Computed values

DFT (r2SCAN) predicts that ordered CdAl1.5In0.5O4 (R-3m) has a calculated band gap Eg of 2.48 eV.
MACE-MPA-0 (machine-learned potential) predicts that Hf6CN5 (C2/m) (-0.8% uniaxial strain along [010]) has an atomic volume of 11.7 Å³/atom.
DFT (r2SCAN) gives Cs4V2O7 (C2/m) a ⟨V_Bader⟩(Cs) of 34.5 Å3, a ⟨V_Bader⟩(V) of 7.7 Å3 and a ⟨V_Bader⟩(O) of 18.6 Å3.
DFT (r2SCAN) gives LaRhPd2Al4 (R-3m) a N(EF) of 0.42 per eV per atom.
r2SCAN+rVV10 shifted to the HSE06 gap gives Ag2NpBr5 (P1) a long-wavelength index of refraction of 2.03, an ε∞ of 4.12, a refractive index at 589 nm of 2.09, a Δn (long-wavelength limit) of 0.044, a double refraction for 589 nm light of 0.055 and a Vd of 21.
B3LYP predicts that Ca7Zn24SnO32 (P1) (no spin) has a density ρ of 4.75 g/cc.
r2SCAN shifted to the HSE06 gap gives NaPa2UO8 (F222) a long-wavelength index of refraction of 2.16, an ε∞ of 4.68, a refractive index at 589 nm of 2.22, a Δn (long-wavelength limit) of 0.068, a double refraction for 589 nm light of 0.068 and a Vd of 27.
hybrid DFT (HSE06) predicts that AgCuIn2Se4 (I-42m) has a calculated Eg (direct) of 0.63 eV, a calculated fundamental gap including spin–orbit effects of 0.55 eV and a calculated SOC-corrected minimum direct gap of 0.55 eV. In the lab, AgCuIn2Se4 (alloy, I-42d) shows a band gap of 1.09 eV (film, 300 K, optical transmission) and a band gap of 1.14 eV (film, optical absorption).